Simulation summary

According to MS0, a rhenium-for-titanium substitution in AlB2-type TiB2 (1 in every 8 substituted) has an electronic DOS in a window of about ±0.4 eV centered on the Fermi energy of 0.240 states/eV per atom.

According to r2SCAN+rVV10, the (001) surface of Ag2CuVTe4 (silver copper vanadium telluride) (P-42m) (a half-occupied layer of Cu termination above 2 Te) has a shift of the outer Cu atoms toward the vacuum, relative to the slab midplane of -0.39 Å.

According to r2SCAN+rVV10, InSnBr2Cl (Imm2) has a density-of-states mass of conduction electrons of 0.55 mₑ, a N_C (300 K) of 1e+19 cm^-3, an energy distance from the lowest conduction band to the next of 0.95 eV, a hole eff. mass of 0.31 mₑ, a m_h* (DOS) of 0.46 mₑ and a N_v at 300 K of 8e+18 cm^-3.

At the DFT-HSE06 level, AgCu2GaTe4 (Pmm2) (remark: doubtful: it includes the strain energy of another functional's geometry) shows an E − E(I-42m ordering) of 7.543 meV/atom.

At the DFT-r2SCAN level, the Ca-Au-Ga compound CaAu2Ga (Pnma) shows a density of states at the Fermi level of 0.27 per eV per atom.

According to DFT-r2SCAN, K2LiPt2O6 (potassium lithium platinum oxide) (C2/m) has a calculated E_g^SOC of 0.00 eV.

According to r2SCAN+U, MnP4O12 (C2/c) has a mean atoms-in-molecules (AIM) basin volume for Mn of 6.6 Å3, a mean atoms-in-molecules (AIM) basin volume for P of 2.9 Å3 and a mean atoms-in-molecules (AIM) basin volume for O of 15.1 Å3.

At the r2SCAN+SOC level, the (100) surface of YRuSi (yttrium ruthenium silicide) (P4/nmm) (10.4 Å thick film) shows an electronic DOS in a window of about ±0.2 eV centered on the Fermi energy of 0.815 states/eV per atom.

At the phonons alone in r2SCAN, at 300 K level, MgZr4N5 (magnesium zirconium nitride) (I4/m) shows a r2SCAN electron mean free path at 300 K, including any spin-orbit correction of 7.1 nm and a resistivity due to phonon scattering at 300 K, calculated with the r2SCAN functional and any correction for spin-orbit interaction of 18.76 μΩ cm.

According to r2SCAN+U+rVV10, TlPbMnCl6 (thallium lead manganese chloride) (P1) has a density-of-states mass of conduction electrons of 3.6 mₑ, a N_C (300 K) of 1.7e+20 cm^-3, an energy separation to the next conduction band of the same spin of 3.13 eV, an energy distance to the bottom of the conduction band of opposite spin of 2.40 eV, a hole eff. mass of 4.7 mₑ and a m_h* (DOS) of 6.9 mₑ.

According to GFN1-xTB (tight binding), In6P4SbAs (Cm) has a minimum optical phonon frequency ω_min at the Γ point (imaginary modes negative) of -27.83 cm⁻¹.

At the r2SCAN with HSE06 band edges level, a europium-for-lanthanum substitution in RbLaW2O8 (rubidium lanthanum tungsten oxide) (C2/m) shows a (0/1-) thermodynamic transition level above the valence band edge of 3.18 eV and a (0/1-) thermodynamic transition level below the conduction band edge of 2.02 eV.

According to r2SCAN+rVV10, AlSr2GeP (P2_1/m) has a u_rms(Sr) along a at 298 K of 0.122 Å, a root mean square displacement (RMSD) of Sr along the crystallographic b axis at 298 K of 0.102 Å, an rms displacement of Sr along c at 298 K of 0.107 Å, a u_rms(Al) along a at 298 K of 0.099 Å, a root mean square displacement (RMSD) of Al along the crystallographic b axis at 298 K of 0.104 Å and an rms displacement of Al along c at 298 K of 0.115 Å.

At the r2SCAN+rVV10 level, InIr2Te3 (P-3m1) shows a (V_xx − V_yy)/V_zz at the In site of 0.00, a V_zz at the Te nucleus of -8.59 ×10²¹ V/m² and a (V_xx − V_yy)/V_zz at the Te site of 0.72.

According to DFT-r2SCAN, V2Pd8Sb (vanadium palladium antimonide) (C2/m) has a calculated E_g^SOC of 0.00 eV.

At the DFT-r2SCAN level, K4U3O16As2 (P2_1/c) shows a V_zz at the As nucleus of 7.98 ×10²¹ V/m², a (V_xx − V_yy)/V_zz at the As site of 0.97, an unsigned quadrupole coupling constant (QCC) of As of 60.0 MHz and a highest nuclear quadrupole resonance frequency of arsenic of 34.4 MHz.

At the DFT-r2SCAN level, CrFe2Ir9 (P4/mmm) shows a largest sphere-integrated spin magnetic moment of 3.22 Bohr magnetons.

According to DFT-r2SCAN, the Sr-Mg-Ir compound Sr3MgIr8 (R3m) has a calculated VBM–CBM gap of 0.00 eV.

According to DFT-r2SCAN, Ta2SeS2 (P2_1/m) has a mean interband ε″ (800–2500 nm) of 15.

At the HSE06 with spin–orbit coupling level, the Si0.78125Ge0.1875Sn0.03125–Si heterointerface, pseudomorphic on Si(001) shows a conduction band discontinuity ΔE_c (positive if higher in the second layer) of -0.044 eV, a valence band discontinuity ΔE_v (positive if higher in the first layer) of 0.324 eV, a calculated energy gap of the first layer of 0.843 eV and a calculated energy gap of the second layer of 1.123 eV.

At the DFT-r2SCAN level, LiTl3F6 (lithium thallium fluoride) (Fm-3m) shows a max. phonon frequency of 468 cm⁻¹, a ⟨ω_ph⟩ of 174 cm⁻¹, a first-moment Debye temperature of 334 K, a largest gap in the vibrational density of states (VDOS) of 18 cm⁻¹, a phonon zero-point energy E_ZP of 32.4 meV/atom and a specific heat capacity at constant volume c_V (T = 298 K) of 0.313 J/(g K).

According to r2SCAN+rVV10, GaBa2AsO (P2_1/m) (for T = 300 K) has a lattice contribution to the thermal conductivity of 1.6 W/m·K, a κ_lat without phonon-isotope scattering of 1.6 W/m·K, a lattice thermal conductivity at a grain size of 100 nm of 1.3 W/m·K, a phononic thermal diffusivity of 1.1 mm²/s, an isochoric volumetric heat capacity of 1.45 MJ/(m³ K) and a heat-capacity-weighted relative anharmonic linewidth (% of phonon frequency) of 2.7.

At the DFT-r2SCAN level, BaCu4P2 (barium copper phosphide) (R-3m) shows a ΔH_f of -0.44 eV per atom.

According to DFT-r2SCAN, the Ba-Mg-Ga-Al compound BaMg2Ga4Al (R-3m) (remark: elastically unstable) has a volumetric mass density of 4.51 g/cm3.

At the r2SCAN+rVV10 level, PuSn2F8 (C2/m) shows an effective mass of holes at an angle of 10° to [10−1] of 1.1 mₑ, a hole mass along the b-axis of 2.3 mₑ and an effective mass of holes at an angle of 9° to [101] of 3.1 mₑ.

At the DFT-r2SCAN level, PbErCuS3 (Cmcm) shows an effective mass of electrons of 0.63 mₑ.

According to DFT-r2SCAN, Sr3CaO4 (strontium calcium oxide) (Pm-3m) has an optical dielectric constant of 3.53, a lattice contribution to the permittivity ε_latt of 35.9, an index of refraction (n) of 1.88, a Δn of 0.000, a below-bandgap Fresnel reflectance of 0.093 and a clamped-ion polarisability of 14.3 Å³ per formula unit.

At the r2SCAN+rVV10 level, NiAlAsSe (P-3m1) shows an E_coh of 4.03 eV per atom and a N(E_F) of 0.405 per eV per atom.

At the DFT-PBEsol level, Sr2Zn5Ge3 (Cmm2) shows an electronic DOS in a window of about ±0.4 eV centered on the Fermi energy of 0.261 states/eV per atom.

At the DFT-r2SCAN level, the Co-Pt compound CoPt3 (P4/nmm) shows a magnetic moment per atom of 0.75 μB/atom. Experimentally, Co0.25Pt0.75 (Pm-3m) has a saturation moment per atom of 0.7 μB.

At the an estimate of Ce³⁺'s light (r2SCAN+U ΔSCF and a learned potential's force constants, scaled to measurement) level, Rb3GdBr6 (rubidium gadolinium bromide) (C2) shows an estimated Ce³⁺ 5d–4f photoluminescence (PL) energy of 3.47 eV.

At the r2SCAN+U level, Mn2ScInO6 (manganese scandium indium oxide) (R3) shows an effective mass of electrons of 1.80 mₑ.